{"compound": "C7H5N3O2", "space_group": "P-1", "method": "HSE", "calculated least direct gap [eV]": 3.45, "calculated band gap with spin-orbit coupling [eV]": 3.45}
{"compound": "Si2CO2", "space_group": "I41/amd", "method": "r²SCAN+rVV10", "calculated least direct gap [eV]": 3.25}
{"compound": "Mn2Cr3O12", "space_group": "P21/c", "method": "HSE", "calculated least direct gap [eV]": 2.38}
{"compound": "V4O7F5", "space_group": "P1", "method": "HSE", "calculated least direct gap [eV]": 2.90}
{"compound": "gadolinium scandium oxide Gd5Sc3O12", "space_group": "I212121", "method": "HSE", "calculated least direct gap [eV]": 5.05, "calculated band gap with spin-orbit coupling [eV]": 5.01}
{"compound": "SmPS4", "space_group": "I41/acd", "method": "HSE", "remark": "4f levels left out", "calculated least direct gap [eV]": 3.28}
{"compound": "barium sulfide BaS2", "space_group": "C2/c", "experiment": "BaS2 (C2/c): band gap 2.72 eV (nanostructure, diffuse reflectance)", "method": "HSE", "calculated least direct gap [eV]": 2.74, "calculated band gap with spin-orbit coupling [eV]": 2.71}
{"compound": "sodium cerium oxide Na2CeO3", "space_group": "C2/m", "method": "HSE", "calculated least direct gap [eV]": 4.34, "calculated band gap with spin-orbit coupling [eV]": 4.26}
{"compound": "holmium chromium oxide HoCrO4", "space_group": "I4122", "method": "r²SCAN+U", "remark": "4f levels left out", "calculated least direct gap [eV]": 0.62}
{"compound": "(ClF)(Cl2)2", "space_group": "Cm", "method": "HSE", "calculated least direct gap [eV]": 4.05, "calculated band gap with spin-orbit coupling [eV]": 3.89}
{"compound": "C10H8O2", "space_group": "P-1", "method": "HSE", "calculated least direct gap [eV]": 3.84, "calculated band gap with spin-orbit coupling [eV]": 3.78}
{"compound": "Na2TlGaPo4", "space_group": "I-4", "method": "HSE06+D3", "calculated least direct gap [eV]": 0.70, "density [g/cm³]": 6.72, "energy above competing phases [meV/atom]": 155}